Simulation summary

Within HSE06, orthorhombic O1 S1 Sn1 (space group P21212) is found to have a mean density of states in a window of roughly ±0.4 eV centred on E_F of 0.040 states/eV per atom.
Within r2SCAN, orthorhombic Cu2 In5 Sr1 (space group Immm) is found to have an imaginary part of the interband dielectric function at 0.5 eV of 47, an imaginary part of the interband dielectric function at 0.75 eV of 53, an imaginary part of the interband dielectric function at 1 eV of 43, an imaginary part of the interband dielectric function at 1.25 eV of 53, an imaginary part of the interband dielectric function at 1.5 eV of 45 and an imaginary part of the interband dielectric function at 2 eV of 29.
Within HISS, VNi2Al (space group P4/mmm) (+2% biaxial strain in the (001) plane, other dimensions held) is found to have a calculated band gap E_g of 0.0 eV. When unstrained VNi2Al (Heusler, Fm-3m) is measured, the band gap is 0 eV (a metal, no gap).
AgSiP (space group R3m) was studied in PBEsol, where its lowest optical-branch frequency at the BZ center (negative for an imaginary mode) equals 79.17 1/cm.
Co2Pd (space group P-3m1) was studied in r2SCAN, where its mean net atomic charge of Co from Bader analysis equals 0.14 e and its mean net atomic charge of Pd from Bader analysis equals -0.28 e.
Within r²SCAN+rVV10, amorphous Ge17Se50Te33 (remark: a learned potential made the glass) is found to have a mean Z*_Ge of 2.56 e, a mean Z*_Se of -1.20 e and a mean Z*_Te of 0.50 e.
orthorhombic In1 O5 V2 (space group Cmcm) was studied in HSE06, where its calculated band gap in one spin channel equals 5.63 eV.
orthorhombic Ag4 Ga4 Sr3 (space group Immm) was studied in the learned potential PET-OMATPES (at r²SCAN's structures), where its formation energy calculated with a machine-learned force field (MLFF) equals -0.364 eV atom⁻¹, its machine-learned force field energy relative to decomposition products of other compositions equals 56 meV atom⁻¹ and its residual pressure from a machine-learned potential at the DFT-optimized cell equals -0.3 GPa.
CsMgAlF6 (space group Imma) was studied in a hybrid's calculation of manganese's light (HSE06 ΔSCF on r²SCAN+U's structure, scaled to measurement), where its photon energy of Mn(II) emission equals 2.052 eV.
Within r2SCAN, Th6MnHg2 (space group P-62m) is found to have a shear modulus of elasticity of 24 GPa and a Young's modulus E of 63 GPa.
a Ti3Ga/BeTe(001) Schottky contact was studied in r2SCAN, where its interface energy equals 0.66 J m⁻².
Within r2SCAN, BaAg2ZrS4 (space group I222) is found to have a refractive index n_a (E ∥ a) of 2.589, a refractive index for light polarized along the b axis of 2.562 and a refractive index for light polarized along the c axis of 2.509.